Calculations on Ca3Ga3Ge2NbO14 (No. 150) with HSE06 yield a magnetization M of 0.0 μB per atom.
Calculations on Sr3Ta4O12F2 (R-3m) with r2SCAN yield a bulk-to-shear modulus ratio of 1.48, a speed of sound (longitudinal) of 6.34 km s⁻¹, a transverse acoustic velocity of 3.78 km s⁻¹, a Debye sound velocity vD of 4.18 km s⁻¹, a Debye temperature θD of 516 K and a minimum lattice thermal conductivity κ_min of 1.3 W/m·K.
Calculations on Mn4Be3Si3O12S (No. 218) with HSE06 yield a calculated E_gap of 4.7 eV.
Calculations on NaLuS2O8 (No. 11) with r2SCAN yield a minimum sulfur–oxygen bond distance d_min of 1.45 Å, a minimum lutetium–oxygen bond distance d_min of 2.22 Å and a minimum sodium–oxygen bond distance d_min of 2.26 Å.
Calculations on a two-dimensional crystal of PdPt3S8 (No. 166) (1-layer) with rev-vdW-DF2 yield a formation enthalpy of -0.4 eV per atom.
Calculations on Ra2PbSe3 (Immm) with r2SCAN with spin–orbit coupling yield a SOC-induced valence-band spin splitting of 0.00 meV, a valence-band spin-splitting strength αv of 0.00 eV Å, a CB spin splitting of 0.00 meV and a spin-splitting coefficient α for conduction electrons of 0.00 eV Å.
With SevenNet-l3i5 (machine-learned potential), we obtain for CuYAs2 (No. 139) an average volume per atom of 19 Å3/atom. In the lab, CuYAs2 (P4/nmm) shows a volume of 18.67 Å³/atom (293 K, diffraction).
With HSE06, we obtain for RbNaMnS3 (P-1) a calculated energy gap for one spin direction of 3.09 eV.
With r2SCAN with HSE06 band edges, we obtain for substitutional oxygen on the fluorine site (O_F) in BaAsF7 (No. 2) (2i, frac. coords. 0.13 0.18 0.58, growth conditions minimizing the defect's E_form) a defect formation energy ΔHD,q (q = +1, EF = EV) of 0.59 eV, a defect formation energy ΔHD,q (q = 0, EF = EV) of 1.87 eV and a defect formation energy ΔHD,q (q = -1, EF = EV) of 4.53 eV.
Calculations on RuNi6Ca3B2 (No. 166) with r2SCAN yield a zz component of the Ni electric-field-gradient tensor in its principal axis system of -2.31 ×10²¹ V/m², a Ni-site field-gradient asymmetry parameter of 0.02, a Ni quadrupolar coupling magnitude of 9.03 MHz, a highest zero-field quadrupole resonance frequency of the Ni nuclei of 4.52 MHz, a zz component of the Ru electric-field-gradient tensor in its principal axis system of -14.1 ×10²¹ V/m² and a Ru-site field-gradient asymmetry parameter of 0.00.
Calculations on ZrPbO3 (No. 99) with r2SCAN with spin–orbit coupling yield a r2SCAN band gap with spin-orbit coupling of 2.32 eV.
With r2SCAN, we obtain for Sc6GeS5 (No. 12) (remark: metallic, and in good metals electrons carry most of the heat) a bulk-to-shear modulus ratio of 1.60, a speed of sound (longitudinal) of 6.90 km s⁻¹, a transverse acoustic velocity of 4.03 km s⁻¹, a Debye sound velocity vD of 4.47 km s⁻¹, a Debye temperature θD of 505 K and a minimum lattice thermal conductivity κ_min of 1.2 W/m·K.
Calculations on Be7V3Si2 (No. 160) with r2SCAN yield a B0 of 166 GPa.
Calculations on HgPtTi (No. 129) with r2SCAN+SOC yield a near-Fermi-level density of states (DOS, window half-width ≈ 0.2 eV) of 0.793 states/eV per atom.
Calculations on V3GaZn2O8 (No. 148) with r2SCAN+U yield an avg. Bader charge (Zn) of 1.34 e, an avg. Bader charge (Ga) of 1.98 e, an avg. Bader charge (V) of 1.93 e and an avg. Bader charge (O) of -1.31 e.
With r2SCAN, we obtain for Mg2NiRuSb2 (Ibam) a 400–700 nm absorption cross section per volume of a sphere in water in the small-particle limit of 13 μm²/μm³ and a 700–1350 nm absorption cross section per volume of a sphere in water in the small-particle limit of 9.4 μm²/μm³.